NiB (Cmcm): theory against experiment

### Heat capacity at 300 K
| source | value | notes |
|---|---|---|
| r2SCAN | 37.9 J/(K mol NiB) | calculated |
| PBEsol | 37.88 J/(K mol NiB) | calculated |
| PET-OMAD-S (machine-learned potential) | 37.42 J/(K mol NiB) | calculated |
| lab | 34.63 J/(mol K) | heat capacity, 298.15 K |

### Volume
| source | value | notes |
|---|---|---|
| r2SCAN+D4 | 7.82 Å³/atom | calculated |
| vdW-DF2 | 8.61 Å³/atom | calculated |
| RPBE | 8.26 Å³/atom | calculated |
| PBE | 8.09 Å³/atom | calculated |
| HSE06 | 7.831 Å³/atom | calculated |
| MACE-MPA-0 (a learned potential that was trained on PBE), at its own relaxed structure and not DFT's | 7.94 Å³/atom | calculated |
| LDA | 7.66 Å³/atom | calculated |
| vdW-DF-cx | 7.976 Å³/atom | calculated |
| PET-OMat (a learned potential that was trained on PBE), at its own relaxed structure and not DFT's | 8.02 Å³/atom | calculated |
| HISS | 7.706 Å³/atom | calculated |
| SCAN | 7.843 Å³/atom | calculated |
| r2SCAN | 7.9 Å³/atom | calculated |
| PBE0 | 7.83 Å³/atom | calculated |
| PBEsol | 7.84 Å³/atom | calculated |
| lab | 8.02 Å³/atom | diffraction |

### Lattice thermal conductivity at 300 K
| source | value | notes |
|---|---|---|
| r2SCAN | 24 W/(m K) | calculated |
| lab | 22 W/(m K) | thermal conductivity |
| lab | 21.9 W/(m K) | thermal conductivity |

### Band gap
| source | value | notes |
|---|---|---|
| r2SCAN | 0.00 eV | calculated |
| vdW-DF-cx | 0.00 eV | calculated |
| optPBE-vdW | 0.00 eV | calculated |
| LDA (VWN) | 0.00 eV | calculated |
| MS2 | 0.00 eV | calculated |
| mBEEF | 0.00 eV | calculated |
| SCAN | 0.00 eV | calculated |
| HSE12 | 0.00 eV | calculated |
| HSE06 | 0.00 eV | calculated |
| PBE | 0.00 eV | calculated |
| rev-vdW-DF2 | 0.00 eV | calculated |
| LDA | 0.00 eV | calculated |
| r2SCAN+rVV10+SOC | 0.00 eV | calculated |
| PBEsol | 0.00 eV | calculated |
| lab | 0 eV | metallic, no gap |

### Formation energy
| source | value | notes |
|---|---|---|
| LAK | -0.179 eV/atom | calculated |
| r2SCAN | -0.245 eV/atom | calculated |
| PBEsol | -0.302 eV/atom | calculated |
| PET-OMATPES (a learned potential that was trained on r2SCAN), at its own relaxed structure and not DFT's | -0.247 eV/atom | calculated |
| PBE0 | -0.233 eV/atom | calculated |
| LDA | -0.309 eV/atom | calculated |
| the RPA on formation and cohesion (on PBEsol's orbitals) | -0.17 eV/atom | calculated |
| PBE | -0.243 eV/atom | calculated |
| rVV10 | -0.17 eV/atom | calculated |
| HSE06 | -0.239 eV/atom | calculated |
| BEEF-vdW | -0.21 eV/atom | calculated |
| PET-OMat-S (machine-learned potential) | -0.217 eV/atom | calculated |
| revPBE+D3 | -0.308 eV/atom | calculated |
| optB88-vdW | -0.192 eV/atom | calculated |
| lab | -46.4 kJ/mol, or -0.24 eV/atom | formation enthalpy, orthorhombic, 298 K |
| lab | -46 kJ/mol, or -0.2384 eV/atom | formation enthalpy, quoted from thermochemical reference data |

### Resistivity at 300 K
| source | value | notes |
|---|---|---|
| PBEsol | 10.17 μΩ cm | calculated |
| r2SCAN | 9.7 μΩ cm | calculated |
| lab | 50 μΩ cm | 295 K |

### Entropy at 300 K
| source | value | notes |
|---|---|---|
| PBEsol | 34.46 J/(K mol NiB) | calculated |
| PET-OMAD-S (machine-learned potential) | 34.12 J/(K mol NiB) | calculated |
| r2SCAN | 34.48 J/(K mol NiB) | calculated |
| lab | 30.1 J/(mol K) | standard entropy, 298 K |
| lab | 30.13 J/(mol K) | standard entropy, 298.15 K |

### Density
| source | value | notes |
|---|---|---|
| revTPSS | 7.38 g/cm³ | calculated |
| PBE | 7.132 g/cm³ | calculated |
| r2SCAN | 7.306 g/cm³ | calculated |
| r2SCAN+rVV10 | 7.35 g/cm³ | calculated |
| PBEsol | 7.36 g/cm³ | calculated |
| lab | 7.13 g/cm³ | CrB type |
| lab | 7.17 g/cm³ | orthorhombic, theoretical density from lattice |